Simulation summary

r2SCAN+rVV10 predicts that CaGa4Se7 (Pmn21) has a hull distance of 56 meV/atom, a cohesion energy of 3.69 eV atom⁻¹ and a density ρ of 4.55 g/cm3.
r2SCAN with spin–orbit coupling gives electrons in ordered In0.5GaAl0.5S3 (No. 15) a maximum power factor divided by relaxation time at room temperature with a Seebeck coefficient magnitude of at least 100 μV/K of 4.8 ×10¹⁰ W/(m K² s).
r2SCAN predicts that Sr2InF7 (strontium indium fluoride) (No. 14) has a hull distance of 0.0 meV/atom, a cohesion energy of 4.92 eV atom⁻¹ and a density ρ of 5.04 g/cm3.
PBEsol gives Pb2SiGe3 (Cm) (at 6 GPa) a lowest zone-center optical phonon frequency (negative if imaginary) of 25.72 cm⁻¹.
r2SCAN+U gives burnsite (KCu7CdO2(SeO3)2Cl9) a mean Bader atomic volume of potassium of 21.9 Å^3, a mean Bader atomic volume of copper of 10.1 Å^3, a mean Bader atomic volume of cadmium of 15.8 Å^3, a mean Bader atomic volume of oxygen of 12.8 Å^3, a mean Bader atomic volume of selenium of 17.5 Å^3 and a mean Bader atomic volume of chlorine of 29.5 Å^3.
G0W0+BSE gives C2Br3N (No. 36) (P = 3 GPa) a ground-state direct-exciton binding energy of 1.209 eV, a lowest optically allowed excitonic transition energy of 4.704 eV and a BSE refractive index at 589 nm of 1.857.
r2SCAN with spin–orbit coupling predicts that SrCuScSe3 (strontium copper scandium selenide) (No. 11) (remark: The undoped crystal's own electrons and holes change the coefficient by 10 μV/K or more up to 10¹⁸ per cm³ at 600 K and up to 10¹⁹ at 900 K, and the second set's often at heavier doping and lower temperature too. Those values, of which some even have their sign reversed, hang on the gap, and on giving electrons and holes the same relaxation time. r2SCAN usually makes a gap too narrow. HSE06 gives these bands a gap of 1.27 eV) has a ratio of electrical conductivity to relaxation time along the highest-conductivity axis at room temperature without doping of 4e-05 ×10¹⁸ per Ω m s, a ratio of electrical conductivity to relaxation time along the highest-conductivity axis at 600 K without doping of 0.044 ×10¹⁸ per Ω m s, a ratio of electrical conductivity to relaxation time along the highest-conductivity axis at 900 K without doping of 0.52 ×10¹⁸ per Ω m s, an undoped electrical conductivity over relaxation time along the second principal axis at room temperature of 1.6e-05 ×10¹⁸ per Ω m s, an undoped electrical conductivity over relaxation time along the second principal axis at 600 K of 0.017 ×10¹⁸ per Ω m s and an undoped electrical conductivity over relaxation time along the second principal axis at 900 K of 0.19 ×10¹⁸ per Ω m s.
r2SCAN+rVV10 shifted to the HSE06 gap predicts that Cs2CaCdP2 (P-4m2) has a n⊥c (λ = 589 nm) of 3.04 and a refractive index nc at 589 nm of 2.96.
optB86b-vdW gives monazite LaPO4 a c33 of 184 GPa, a c44 of 46.3 GPa and a c66 of 45.7 GPa.
vdW-DF-cx predicts that Co2ZnGe2 (cobalt zinc germanide) (No. 164) has a V/N of 13.2 Å³ per atom.
r2SCAN predicts that the Zr-Ru-Ag compound Zr5Ru4Ag (No. 123) has a Zr 4d electron count per atom (filled states) of 2.9, a DOS-weighted average of E − EF over occupied Zr 4d states of -2.70 eV, a Ru 4d electron count per atom (filled states) of 7.4, a DOS-weighted average of E − EF over occupied Ru 4d states of -2.77 eV, an Ag 4d electron count per atom (filled states) of 9.7 and a DOS-weighted average of E − EF over occupied Ag 4d states of -5.43 eV.
HSE06 gives Ge2SiO6 (No. 60) a calculated Eg of 5.02 eV.
HSE06 predicts that AgBiS2 (silver bismuth sulfide) (No. 15) (temperature: 300) has a HSE06 BTE lattice thermal conductivity κL in the best-conducting direction at room temperature of 0.87 W m-1 K-1, an average lattice thermal conductivity without isotope scattering at room temperature from the Boltzmann transport equation using HSE06 of 0.66 W m-1 K-1, a four-phonon scattering rate normalized to the total rate for heat-carrying phonons at room temperature (BTE at the HSE06 level) of 20.0 %, a mean free path above which phonons carry half of the heat at room temperature (Boltzmann transport, HSE06) of 15.7 nm, an a-axis lattice thermal conductivity at room temperature (BTE, HSE06) of 0.73 W m-1 K-1 and a BTE-calculated LTC along the b axis at room temperature using HSE06 of 0.57 W m-1 K-1. In experiments on AgBiS2 (alloy, Fm-3m), the thermal conductivity is 0.68 W/(m K) (298 K, less the electrons' part).
r2SCAN gives the Zr-Rh-Zn-Al compound ZrRh4Zn2Al (No. 123) a relative increase in electrical resistivity with temperature at room temperature of 0.37 % per K, an electrical resistivity at 77 K of 1.3 μΩ-cm, a lowest 8 nm nanowire resistivity among the three axes at room temperature of 17 μΩ-cm, a current-weighted carrier mean free path ℓ (300 K) of 26 nm, a τ_Drude (300 K) of 35 fs and an electronic thermal conductivity from the Wiedemann–Franz law at room temperature of 84 W m-1 K-1.
r2SCAN gives Ta3SnB2 (tantalum tin boride) (No. 194) a ΔEf of -0.54 eV atom⁻¹.
r2SCAN+rVV10 predicts that the (2-1-13) surface plane of Na3Ag3W2O6F6 (No. 148) (remark: perhaps lowered by a distortion) has an E_surf of 0.74 J/m^2.